DFT results

With r2SCAN+rVV10, we obtain for C37H18Cl12O6P2 in R3 a formation energy from the elements of -0.20 eV per atom.
Experimentally, Ir3Ti (Pm-3m) has a volume of 14.36 Å³/atom (diffraction). With TM, we obtain for L12 Ir3Ti in Pm-3m a volume per atom of 14.2 Å3/atom.
With r2SCAN, we obtain for monoclinic CsNbP2O8 in C2/m an energy offset between the first and second valence bands of 0.06 eV.
With r2SCAN, we obtain for rhombohedral Y2Lu2Ba3O9 in R3 a net magnetization of 0.00 Bohr magnetons per atom.
With r2SCAN, we obtain for amorphous Zr53B25Nb22 (remark: a learned potential made the glass) a resistivity ρ at 300 K (Kubo-Greenwood) of 170 micro-ohm cm.
With r2SCAN+U, we obtain for orthorhombic Ni2Li3F7 in Cmc21 a hole effective mass along [001] of 3.4 mₑ and a hole effective mass along the b axis of 3.6 mₑ.
With r2SCAN+U+rVV10, we obtain for ScInVCl6 in P-31c a net magnetization of 0.00 Bohr magnetons per atom.
Calculations on tetragonal Al2ZnPd5 in I4/mmm with r2SCAN yield a reflectivity at 450 nm of 52 %, a reflectivity at 550 nm of 60 %, a reflectivity at 633 nm of 64 % and a reflectivity at 650 nm of 64 %.